Computed values

formula	space group	system	method	remark	result	experiment
Mg3AgSb3	#156	-	r2SCAN+rVV10	-	ΔHf -0.3 eV per atom	-
Pbcn AlTaO4(010) covered by P4/mmm TiAl(101)	-	-	r2SCAN+rVV10	this method failed a lab check: work of separation	work of separation per unit area 1.72 J/m^2	-
EuIrAgH6	F-43m	-	DFT (r2SCAN)	-	average phonon frequency ⟨ω⟩ 752 1/cm; θD (from mean phonon frequency) 1443 K; largest frequency gap in the phonon band structure 704 1/cm; zero-point vibrational energy (ZPVE) 139.9 meV/atom; heat capacity per unit mass at constant volume and 298 K 0.256 J/(g K)	-
Cu4O(AsO4)2	#62	-	r2SCAN+U	-	number of electrons in occupied 2p states per O atom 5.1; centroid of the occupied O 2p PDOS (E_VBM = 0) -3.08 eV	-
Hf5Fe4Ga	P4/mmm	-	DFT (PBEsol)	-	DOS within ~0.2 eV of EF 0.546 states/eV per atom; maximum local spin moment 0.651 Bohr magnetons; MCA energy (positive for easy-axis anisotropy) 0.001 meV/atom; magnetocrystalline anisotropy energy density (positive for an easy axis) 0.009 MJ/m³; orbital contribution to the magnetic moment of the most magnetic element 0.010 Bohr magnetons; Hill-averaged shear modulus GH 63.54 GPa	-
Rb3Sm2ErS6	#12	-	hybrid DFT (HSE06)	4f levels left out	computed smallest direct band-gap energy Eg,dir 3.52 eV	-
Ca5Sb2As2	#64	-	r2SCAN+rVV10	-	cell volume per atom 27 A^3/atom	-
WIr8(001) surface	#139	7.7 Å slab	r2SCAN+SOC	-	workfunction 5.4 eV	-
SnI2	P63mc	-	hybrid DFT (HSE06)	-	computed smallest direct band-gap energy Eg,dir 2.33 eV; bandgap calculated with spin–orbit coupling (SOC) 2.12 eV; computed SOC-corrected minimum direct gap 2.12 eV	SnI2 (C2/m): band gap = 2.4 eV; SnI2 (layered 2H-PbI2 type (1T) monolayer, P-3m1): band gap = 2.94 eV (monolayer, film, scanning tunnelling spectroscopy)
Ba3AlS4Br	#62	at 300 kelvin	r2SCAN+rVV10	-	κL along a 0.80 W/m-K; LTC along the b-axis 0.96 W/m-K; c-axis lattice thermal conductivity 0.84 W/m-K	-
rhombohedral BiAlO3	R3c	-1% biaxial strain in the (11-20) plane	hybrid DFT (HSE06)	-	cell volume per atom 11 A^3/atom	-
Fe2GeO4	#88	-	r2SCAN+U	-	C11 284 GPa; C12 130 GPa; C13 148 GPa; C33 258 GPa; C44 64.5 GPa; C66 62.1 GPa	-
Cu2GaBSe4	I-4	at 600 K	DFT (r2SCAN)	-	lattice thermal conductivity κL of an individual 100 nm crystallite along the a axis 1.6 W/m-K; b-axis lattice thermal conductivity of a single 100 nm grain 1.6 W/m-K; lattice thermal conductivity κL of an individual 100 nm crystallite along the c axis 1.6 W/m-K	-
BiSeO	#139	uniaxial strain ε = +1% along [001]	DFT (PBEsol)	-	lowest Γ-point phonon frequency excluding acoustic modes (imaginary reported as negative) 53.53 1/cm; lattice thermal conductivity (κxx + κyy + κzz)/3 at 300 K 2.959 W/m-K; κL (⊥ c, 300 K) 3.635 W/m-K; κL along the c axis at 300 K 1.608 W/m-K; average κL at 300 K (isotopically pure) 2.976 W/m-K	-
K3Ce3GeS8	R-3m	-	r2SCAN+rVV10	-	cell volume per atom 28 A^3/atom	-
K2BaThS4	#10	neutral barium vacancy, 32-site supercell, all Δμ = 0 relative to the elemental phases	PET-OMat-S+D3(BJ) (machine-learned potential)	-	defect formation energy 7.3 eV	-
PtRhNiAl3	#99	-	DFT (r2SCAN)	-	D_calc 9.221 g/cm³; mean NN distance 2.545 Å	-
SrRhSn3	#107	-	DFT (r2SCAN)	-	G 25.3 GPa; tensile modulus 67.9 GPa; Poisson's ratio (μ) 0.34; D_calc 7.07 g/cm³; bulk modulus B 70.3 GPa; A^U 0.12	-
amorphous Hf-doped In2O3 (6 cation % Hf)	-	-	r2SCAN with HSE06's shift	a learned potential made the glass	optical constant n at 633 nm 2.137	-
hcp Ru	-	biaxially strained by +1.6% in the (0001) plane	DFT-LDA	-	cell volume per atom 13 A^3/atom	unstrained Ru (P63/mmc): volume = 13.57 Å³/atom (diffraction)
Ca2PdCu3Sb4	#115	-	DFT (r2SCAN)	-	free-carrier plasma frequency 3.98 eV; vF,rms 6.21 ×10⁵ m/s; ρ·λ 21.5 ×10⁻¹⁶ Ω m²; lowest plasma frequency ωp 3.42 eV; ωp,max 4.24 eV; ρλ along the most favorable axis 19.5 ×10⁻¹⁶ Ω m²	-
marcasite-type MnSb2	-	-	DFT (r2SCAN)	-	largest on-site spin moment (sphere-integrated) 3.55 Bohr magnetons; relative energy of the lowest-lying non-altermagnetic spin structure (lowest altermagnet taken as zero) -87 meV per magnetic atom	ordered moment = 2.7 μB (for Mn, 4 K, powder neutron diffraction)
Ba2Pt4Sn3As	#115	recoil-free γ-ray resonance absorption by tin-119	DFT (r2SCAN)	-	average isomer shift relative to CaSnO3 or SnO2 1.85 mm/s	-
AgSbH6	#123	P4/mmm atomic arrangement with 67% mixed pairs	DFT-LDA	doubtful: it includes the strain energy of another functional's geometry	relative energy E_rel (reference: Fm-3m ordering) 28.51 meV/atom	-